formula, symmetry, case, method, remark, result, measured
WCo5Ga4 intermetallic, No. 123, -, r2SCAN, "metallic, and in good metals electrons carry most of the heat", bulk over shear modulus 1.91; longitudinal sound speed 5.42 km/s; transverse sound speed 3.01 km/s; mean sound speed 3.35 km/s; Debye temperature 436 K; minimum lattice thermal conductivity 1.2 W/(m K), -
MgP3O9, No. 9, -, r2SCAN, -, elastic constant (C46) 0.9 GPa, -
Pb4GaTaO8 (lead gallium tantalum oxide), No. 65, at 6 GPa, PBEsol, -, hole mass (harmonic mean over directions) 0.412 m_e, -
Sc4AlN5 (scandium aluminum nitride), No. 87, -, PBEsol, -, lowest optical phonon at the zone centre (negative if imaginary) 111.5 cm⁻¹, -
Hf2Pd2SnSb (hafnium palladium tin antimonide), No. 115, -, r2SCAN+rVV10, -, density 10.71 g/cm³; cohesive energy 5.46 eV/atom; states at Fermi level 0.359 per eV per atom, -
chalcostibite copper antimony disulfide, No. 62, -, PBEsol, -, calculated widest gap near the Fermi level 0.616 eV; calculated gap between filled and empty levels 0.616 eV, "optical gap 1.4 eV (taken as an indirect edge, at an unstated temperature, by diffuse reflectance, on a powder)"
Na3LaHo2Se6 (sodium lanthanum holmium selenide), No. 12, -, r2SCAN+rVV10, -, field gradient Vzz (La) 3.95 ×10²¹ V/m²; field gradient's asymmetry (La) 0.13; quadrupole coupling size (La) 19.7 MHz; highest NQR line (La) 4.21 MHz, -
NaTaO3, Cmcm, -, HSE06, -, calculated band gap 3.9 eV, "NaTaO3 (phase not stated): band gap 4.0 eV (powder, NiO-loaded photocatalyst)"